{"formula": "Ti₂CrCo", "sg": "P4/mmm, #123", "xc": "r²SCAN", "Curie–Weiss temperature [K]": 631}
{"formula": "La₂SnSe", "sg": "R-3m, #166", "case": "temperature: 300", "xc": "r²SCAN", "four-phonon contribution to the total scattering rate of heat-carrying phonons at 300 K (BTE, r2SCAN) [%]": 13.3, "mean free path above which phonons carry half of the heat at 300 K (Boltzmann transport, r²SCAN) [nm]": 32.5}
{"formula": "Cu₂CdGeTeSe₃", "sg": "Cm, #8", "case": "at 300 K", "xc": "r2SCAN+rVV10", "frequency below which phonons contribute 50% of κL in 100 nm grains [cm^-1]": 38, "frequency below which phonons contribute 90% of κL in 100 nm grains [cm^-1]": 96}
{"formula": "amorphous Si–B–N (48 at.% Si, 27 at.% B and 25 at.% N, ρ = 2.576 g/cm³)", "xc": "r2SCAN+rVV10", "remark": "a learned potential made the glass", "harmonic cV at 500 K [J/(g K)]": 1.01, "harmonic cV at 600 K [J/(g K)]": 1.07}
{"formula": "Rb2USe3S", "sg": "Immm", "xc": "r2SCAN+rVV10", "ΔE_hull [meV/atom]": 50, "cohesive energy (E_coh) [eV per atom]": 4.06, "mass density [g cm⁻³]": 4.78, "ΔEf with SOC [eV per atom]": -1.390}
{"formula": "Ta6Mo3Ir", "sg": "P21/m", "case": "193Ir Mössbauer spectrum", "xc": "r²SCAN", "chemical isomer shift of Ir relative to iridium metal [mm/s]": 1.23}
{"formula": "NbMn₂Pt₉", "sg": "P4/mmm, #123", "xc": "r2SCAN + spin-orbit coupling", "orbital moment μL of Nb for spins parallel to the c axis [μB]": 0.001, "m_orb(Nb) for M ∥ a [μB]": 0.005}
{"formula": "β-MgMoO₄", "sg": "C2/m, #12", "case": "at 300 K", "xc": "r²SCAN", "constant-volume heat capacity [MJ/(m³ K)]": 2.27}
{"formula": "BiInO₃", "sg": "Pna2₁, #33", "xc": "r2SCAN, harmonic", "RMS displacement of In along one axis at 298 K (r2SCAN) [Å]": 0.0717}
{"formula": "Tm₃O₄Cl", "sg": "Cmcm, #63", "xc": "r²SCAN", "remark": "4f levels left out", "ΔE_hull [meV/atom]": 22, "mass density [g cm⁻³]": 7.88}
{"formula": "NaBaCrCl₆", "sg": "P312, #149", "xc": "r2SCAN+U+rVV10 shifted to the HSE06 gap", "n(0)": 1.74, "high-frequency dielectric constant": 3.02, "real part of the complex refractive index at 589 nm": 1.77, "birefringence in the long-wavelength limit": 0.003, "refractive-index anisotropy at 589 nm": 0.004, "νd": 29}
{"formula": "Rb₃BiV₂O₈", "sg": "P-3m1, #164", "xc": "HSE", "computed energy gap [eV]": 4.60}
{"formula": "Tl₂Te₃O₇", "sg": "P-1, #2", "xc": "r²SCAN", "stiffness coefficient c11 [GPa]": 83.2, "stiffness coefficient c12 [GPa]": 9.0, "stiffness coefficient c13 [GPa]": 10.4, "stiffness coefficient c22 [GPa]": 47.4, "stiffness coefficient c23 [GPa]": 10.1, "stiffness coefficient c33 [GPa]": 37.1}
{"formula": "Ba₃Ge₆O₉N₄", "sg": "P3, #143", "case": "free carriers (electrons)", "xc": "HSE06 + spin-orbit coupling", "thermopower S with 1e+18 carriers/cm³ at 600 K [μV/K]": -464, "thermopower S with 1e+19 carriers/cm³ at 600 K [μV/K]": -270, "thermopower S with 1e+20 carriers/cm³ at 600 K [μV/K]": -105}
{"formula": "Nb₂W₂CN₃", "sg": "P3m1, #156", "case": "Ti_{Nb} defect (site 1 of 4), 8.33% Ti", "xc": "r²SCAN", "mean density of states in a window of roughly ±0.4 eV centred on EF [states/eV per atom]": 0.237}
{"formula": "RbSbS₂", "sg": "P-1, #2", "xc": "HSE", "computed minimum direct band gap [eV]": 2.72, "computed Eg (with SOC) [eV]": 2.67, "computed SOC-corrected minimum direct gap [eV]": 2.69}
{"formula": "Y₂Be₂SiO₇", "sg": "P2₁, #4", "xc": "r²SCAN", "atomic volume [Å3/atom]": 10.6, "measured": "Y2Be2SiO7 (P-421m): volume 10.50 Å³/atom (diffraction)"}
{"formula": "SrZrGeO5", "sg": "C2/c", "xc": "r²SCAN", "stiffness coefficient c44 [GPa]": 34.4, "stiffness coefficient c55 [GPa]": 77.9, "stiffness coefficient c66 [GPa]": 43.5, "stiffness coefficient c15 [GPa]": 45.6, "stiffness coefficient c25 [GPa]": 6.5, "stiffness coefficient c35 [GPa]": -16.8}
{"formula": "gamma-Li₃PS₄", "xc": "r²SCAN", "electron effective mass along a [m₀]": 0.54, "electron effective mass me* along the b direction [m₀]": 1.2, "electron effective mass along c [m₀]": 3.9}
{"formula": "Ti2GaC MAX phase", "sg": "P63/mmc", "case": "+2.4% uniaxial strain along [0001]", "xc": "GGA-PBEsol", "atomic volume [Å3/atom]": 13.6}
{"formula": "Y2Al2Ge2C", "sg": "I4/mmm", "xc": "r²SCAN", "Fermi-level density of states [per eV per atom]": 0.11}
{"formula": "Au₂(SeO₃)₂(SeO₄)", "sg": "Cmc2₁, #36", "case": "K_{Au} defect", "xc": "HSE", "(1+/0) defect level above the top of the valence band [eV]": 0.81, "(1+/0) defect level below the bottom of the conduction band [eV]": 1.86, "(0/1-) defect level above the top of the valence band [eV]": 1.23, "(0/1-) defect level below the bottom of the conduction band [eV]": 1.44, "(1-/2-) defect level above the top of the valence band [eV]": 1.87, "(1-/2-) defect level below the bottom of the conduction band [eV]": 0.80}
{"formula": "Li₄Ba₃Sn₈", "sg": "C2/m, #12", "case": "p-type carriers", "xc": "r2SCAN + spin-orbit coupling", "remark": "The undoped crystal's own electrons and holes change the coefficient by 10 μV/K or more up to 10²⁰ per cm³ at 300 K, up to 10²¹ at 600 K and up to 10²¹ at 900 K, and the second set's often at heavier doping and lower temperature too. Those values, of which some even have their sign reversed, hang on the overlap, and on giving electrons and holes the same relaxation time. r2SCAN can close a real gap. HSE06 gives these bands no gap", "max. power factor/τ (T = 300 K) [×10¹⁰ W/(m K² s)]": 4.7, "max. power factor/τ (T = 600 K) [×10¹⁰ W/(m K² s)]": 7.1, "max. power factor/τ (T = 900 K) [×10¹⁰ W/(m K² s)]": 4.0}
{"formula": "TbHg₃", "sg": "P6₃/mmc, #194", "xc": "r²SCAN", "Tb 5d partial density of states at the Fermi level per eV per Tb atom": 1.05, "Hg 5d partial density of states at the Fermi level per eV per Hg atom": 0.020}